Computed values

HSE06 gives CaAu2AgZn2 (P-3m1) an E_f of -0.41 eV/atom. r2SCAN gives rhombohedral SrZrP2 (R3m) an E_f of -1.35 eV/atom. r2SCAN gives PbIn2S4 (Pnma) an E_f of -0.75 eV/atom. r2SCAN+rVV10 gives orthorhombic C4H4N2O2 (Pbca) an E_f of -0.20 eV/atom. r2SCAN predicts that monoclinic Rb2Cu3InF12 (C2/m) has an E_f of -2.33 eV/atom. r2SCAN predicts that hexagonal LaRh3B2 (P6/mmm) has an E_f of -0.72 eV/atom. r2SCAN gives Ga2SiSe (I-42d) an E_f of -0.31 eV/atom. HSE06 gives monoclinic Ta4W4Mo3 (C2/m) (remark: doubtful: it includes the strain energy of another functional's geometry) an E_f of -0.09 eV/atom. r2SCAN, corrected for spin-orbit coupling gives cervantite (antimony(III,V) oxide) an E_f of -1.48 eV/atom. In experiments on SbO2 (Pna21), the formation enthalpy is -214 kcal/mol for Sb2O4 (orthorhombic, 298 K). N12 gives rhombohedral Sr2ScNbO6 (R-3) (remark: doubtful: it includes the strain energy of another functional's geometry) an E_f of -3.08 eV/atom. HSE06 predicts that cubic PdSn2 (Fm-3m) has an E_f of -0.45 eV/atom. Experiment gives PdSn2 (I41/acd) a formation enthalpy of -150 kJ/mol (at 300 K, by direct drop calorimetry). r2SCAN gives orthorhombic Hf2Cu2Ga3 (Cmcm) an E_f of -0.41 eV/atom.